First-principles data

Within HSE06+D3, C3BrN in #11 (at 2 GPa) is found to have a mean atomic volume of 17 Å3/atom. Within PET-OMat-S (machine-learned potential), Sc3Cu2Zn in #123 is found to have a mean atomic volume of 18 Å3/atom. LiLaSTe in P3m1 was studied in HISS, where its mean atomic volume equals 29 Å3/atom. Measurements on TlPbI3 (Cmcm) find a volume of 40.81 Å³/atom (diffraction). TlPbI3 in #63 was studied in HSE06+D3, where its mean atomic volume equals 39 Å3/atom. Within DFT (r2SCAN), Ca2RhPt3Ga4 in #115 is found to have a mean atomic volume of 19 Å3/atom. Measurements on Ti3O (P-31c) find a volume of 13.72 Å³/atom (diffraction). Within DFT-LDA, Ti3O in #167 is found to have a mean atomic volume of 13 Å3/atom. Ca2BiH2 in #139 was studied in hybrid DFT (HSE06), where its mean atomic volume equals 20 Å3/atom. Within hybrid DFT (HSE06), ordered KInSi1.5Ge0.5O6 in #1 is found to have a mean atomic volume of 13 Å3/atom. SrPdS in I41md was studied in DFT (PBEsol), where its mean atomic volume equals 21 Å3/atom. NiCo3Si8 in #65 ((001)-plane biaxial strain: -2.4%) was studied in DFT (r2SCAN), where its mean atomic volume equals 12 Å3/atom. In3Al3P5Sb in #156 ((10-10)-plane biaxial strain: +1.5%) was studied in DFT (PBEsol), where its mean atomic volume equals 24 Å3/atom. Within DFT (r2SCAN), Sn6Ge in #123 is found to have a mean atomic volume of 27 Å3/atom. Hf2TiN2 in #12 was studied in DFT (r2SCAN), where its mean atomic volume equals 13 Å3/atom. Within BEEF-vdW, BeMgSn2As4 in #121 is found to have a mean atomic volume of 26 Å3/atom. DyIr2Si2 in #139 was studied in DFT (r2SCAN), where its mean atomic volume equals 16 Å3/atom. Nb5Co in #123 was studied in HSEsol, where its mean atomic volume equals 16 Å3/atom. C12H8N2O5 in #15 was studied in r²SCAN+rVV10, where its mean atomic volume equals 10 Å3/atom. In experiments on Fe (Im-3m), the volume is 11.77 Å³/atom (300 K, diffraction). Within MS-B86bl, Fe in #225 (moments aligned ↑↑↓↓) (remark: doubtful) is found to have a mean atomic volume of 11 Å3/atom. Within DFT (r2SCAN), Cr3Co in #47 is found to have a mean atomic volume of 11 Å3/atom. KCd4AsP2 in R-3m was studied in r²SCAN+rVV10, where its mean atomic volume equals 25 Å3/atom. Rb2FeTe2 in #72 was studied in r²SCAN+rVV10, where its mean atomic volume equals 37 Å3/atom. Ba2CPNIBr in #8 (1/1 SL) was studied in DFT (PBEsol), where its mean atomic volume equals 32 Å3/atom. Within DFT (r2SCAN), Zr3CdO in #63 is found to have a mean atomic volume of 18 Å3/atom. Y2Rh5Ga2Bi in #127 was studied in DFT (r2SCAN), where its mean atomic volume equals 17 Å3/atom. La2Co2SiGeP2 in P21/m (spins ferromagnetic) was studied in DFT (r2SCAN) (remark: doubtful), where its mean atomic volume equals 19 Å3/atom. Ba3LaO4 in #166 was studied in r²SCAN+rVV10, where its mean atomic volume equals 20 Å3/atom. CaAlSiN3 in #9 was studied in r²SCAN-L, where its mean atomic volume equals 12 Å3/atom. Sr3MnO5 in #140 was studied in r²SCAN+U, where its mean atomic volume equals 15 Å3/atom. BaAu5Zn in #119 was studied in HSE12s+SOC, where its mean atomic volume equals 21 Å3/atom. C16H12ClFN2 in #2 was studied in r²SCAN+rVV10, where its mean atomic volume equals 10 Å3/atom. Within hybrid DFT (HSE06), Cs6MgGe8 in #42 is found to have a mean atomic volume of 38 Å3/atom. C12H12N2O2 in #2 (at 3 GPa) was studied in HSE06+D3, where its mean atomic volume equals 8 Å3/atom.